Computed values

orthorhombic SnSiO₄ (space group Cmmm) / LDA / softest optical mode frequency at q = 0 (negative if unstable) 134.5 1/cm / average linear CTE at room temperature 3.752 10⁻⁶/K / mode-averaged Grüneisen parameter at room temperature 1.009 / constant-pressure heat capacity at room temperature 100.92 J/(mol K) / third-law entropy at 298.15 K 82.86 J/(mol K)
tetragonal Cd₂AgAlTe₄ (space group I4̄2m) / r2SCAN / softest optical mode frequency at q = 0 (negative if unstable) 33.38 1/cm / average linear CTE at room temperature 6.581 10⁻⁶/K / mode-averaged Grüneisen parameter at room temperature 0.709 / constant-pressure heat capacity at room temperature 192.72 J/(mol K) / third-law entropy at 298.15 K 358.72 J/(mol K)
tetragonal In₃PAs₂ (space group I4/mmm) / PBEsol / softest optical mode frequency at q = 0 (negative if unstable) 34.08 1/cm / average linear CTE at room temperature 17.21 10⁻⁶/K / mode-averaged Grüneisen parameter at room temperature 2.087 / constant-pressure heat capacity at room temperature 152.22 J/(mol K) / third-law entropy at 298.15 K 263.40 J/(mol K)
tetragonal In₂Se₅ (space group I4/m) / PET-OMAD-S (machine-learned potential) / softest optical mode frequency at q = 0 (negative if unstable) 52.11 1/cm / average linear CTE at room temperature 10.87 10⁻⁶/K / CTE perpendicular to c at room temperature -4.290 10⁻⁶/K / αc at room temperature 41.19 10⁻⁶/K / mode-averaged Grüneisen parameter at room temperature 0.443 / constant-pressure heat capacity at room temperature 168.84 J/(mol K)
orthorhombic InGaAl₂Sb₄ (space group Amm2) / r2SCAN / softest optical mode frequency at q = 0 (negative if unstable) 31.32 1/cm / average linear CTE at room temperature 5.663 10⁻⁶/K / mode-averaged Grüneisen parameter at room temperature 0.696 / constant-pressure heat capacity at room temperature 187.68 J/(mol K) / third-law entropy at 298.15 K 290.08 J/(mol K)
monoclinic Cd₂V₂O₇ (cadmium pyrovanadate) (space group C2/m) / PBEsol / softest optical mode frequency at q = 0 (negative if unstable) 83.45 1/cm / average linear CTE at room temperature 3.328 10⁻⁶/K / mode-averaged Grüneisen parameter at room temperature 0.400 / constant-pressure heat capacity at room temperature 210.5 J/(mol K) / third-law entropy at 298.15 K 256.5 J/(mol K) [observed: heat capacity = 223 J/(mol K) (320 K, differential scanning calorimetry)]